First-principles data

ScNiAl2 [Cmcm, no. 63] by r2SCAN => C_V at 50 K 11.6 J/(mol K), C_V at 100 K 44.0 J/(mol K), C_V at 200 K 78.0 J/(mol K), C_V at 298 K 88.8 J/(mol K), C_V at 600 K 96.8 J/(mol K), C_V at 1000 K 98.8 J/(mol K)
Pt2AgB [Cmcm, no. 63] by r2SCAN => E_hull 0.0 meV per atom, cohesive energy 5.32 eV atom⁻¹, density of states at the Fermi energy 0.22 per eV per atom, γ_bare 2.04 mJ/(mol K²), ρ 15.25 g/cm3, formation energy with SOC -0.190 eV atom⁻¹
ordered In0.25Ga0.25Al0.5Sb [Amm2, no. 38] by r2SCAN => min. optical phonon freq. at Γ (imag. as negative) 31.32 cm-1, mean linear expansion coefficient α at 300 K 5.663 10⁻⁶/K, Grüneisen parameter at 300 K 0.696, isobaric heat capacity C_p at T = 300 K 46.92 J/(mol K), entropy at 298.15 K 72.52 J/(mol K)
L10 NiPt by PBEsol+DMFT at 600 K with a fixed double counting => magnetic-ion contribution to the states at the poorer edge of the DMFT gap (0 if there is no gap or a wide band sets it) 0.00 %, electronic heat capacity coefficient by DMFT 13.6 mJ/(mol K²); vs experiment: Pt0.5Ni0.5 (alloy, disordered fcc, Fm-3m): Sommerfeld coefficient 12.81 mJ/(mol K²) (polycrystal, disordered, low-temperature specific heat)
SrHf4N6 [Cmcm, no. 63] by r2SCAN, harmonic => first phonon band gap edge ratio from r2SCAN (upper/lower, 1 when there is no gap) 1.04, r2SCAN ZPE 64.0 meV per atom, r2SCAN vibrational entropy at 298 K 233 J/(mol K)
MoSi4C5 [R3m] by PBEsol+DMFT => Sommerfeld coefficient 3.11 mJ/(mol K²)
W2RuPt [P4/mmm] by PBEsol => min. optical phonon freq. at Γ (imag. as negative) 120.5 cm-1, mean linear expansion coefficient α at 300 K 6.306 10⁻⁶/K, linear thermal expansion coefficient perpendicular to the c axis at 300 K 5.981 10⁻⁶/K, α_c at 300 K 6.958 10⁻⁶/K, Grüneisen parameter at 300 K 2.336, isobaric heat capacity C_p at T = 300 K 98.00 J/(mol K)
quartz (SiO2) [P3221, no. 154] by r2SCAN => 300 K volume 12.81 Å³/atom, ρ(300 K) 2.60 g/cm3, static bulk modulus 38 GPa, B(0 K) 38 GPa, B(300 K) 38 GPa, constant-pressure heat capacity at 300 K 44.4 J/(mol K); vs experiment: volume 12.55 Å³/atom (diffraction), density 2.651 g/cm³ (low quartz (trigonal)), bulk modulus 37 GPa (quartz, adiabatic), heat capacity 43.8 J/(mol K) (α-quartz, single crystal, 298 K)
Cs2BeTe2 [Ibam, no. 72] by r2SCAN+rVV10 => vibrational contribution to the entropy at 50 K 56.0 J/(mol K), vibrational contribution to the entropy at 100 K 114.0 J/(mol K), vibrational contribution to the entropy at 200 K 186.0 J/(mol K), vibrational contribution to the entropy at 298 K 232.0 J/(mol K), vibrational contribution to the entropy at 600 K 316.5 J/(mol K), vibrational contribution to the entropy at 1000 K 379.5 J/(mol K)
CaCu3Mn3RuO12 [R-3, no. 148] by r2SCAN+U => E_hull 13 meV per atom, density of states at the Fermi energy 0.16 per eV per atom, γ_bare 7.6 mJ/(mol K²), ρ 5.90 g/cm3
CaPd3Si2 [Imma, no. 74] by r2SCAN => E_hull 0.0 meV per atom, cohesive energy 4.77 eV atom⁻¹, density of states at the Fermi energy 0.35 per eV per atom, γ_bare 4.98 mJ/(mol K²), ρ 6.87 g/cm3
SrCa2As2 [P-3m1, no. 164] by r2SCAN+rVV10 => vibrational contribution to the entropy at 50 K 21.5 J/(mol K), vibrational contribution to the entropy at 100 K 67.5 J/(mol K), vibrational contribution to the entropy at 200 K 138.0 J/(mol K), vibrational contribution to the entropy at 298 K 184.5 J/(mol K), vibrational contribution to the entropy at 600 K 269.5 J/(mol K), vibrational contribution to the entropy at 1000 K 333.0 J/(mol K)
α-Bi2Te3 by r2SCAN+rVV10 => C_V at 50 K 79.0 J/(mol K), C_V at 100 K 109.5 J/(mol K), C_V at 200 K 120.5 J/(mol K), C_V at 298 K 123.0 J/(mol K), C_V at 600 K 124.5 J/(mol K), C_V at 1000 K 124.5 J/(mol K); vs experiment: heat capacity 29.746 cal/(mol K) (298 K)
LaNiAs2 [I-4m2, no. 119] by r2SCAN+DMFT at 600 K with a fixed double counting => magnetic-ion contribution to the states at the poorer edge of the DMFT gap (0 if there is no gap or a wide band sets it) 0.00 %, electronic heat capacity coefficient by DMFT 4.04 mJ/(mol K²)
Sr2Au4Zn3Ge [P-4m2, no. 115] by r2SCAN => E_hull 34 meV per atom, cohesive energy 3.10 eV atom⁻¹, density of states at the Fermi energy 0.33 per eV per atom, γ_bare 7.7 mJ/(mol K²), ρ 9.62 g/cm3, formation energy with SOC -0.559 eV atom⁻¹
V3AlH3 [Pm-3n, no. 223] by r2SCAN => cohesive energy 3.81 eV atom⁻¹, density of states at the Fermi energy 0.33 per eV per atom, γ_bare 5.46 mJ/(mol K²), ρ 4.89 g/cm3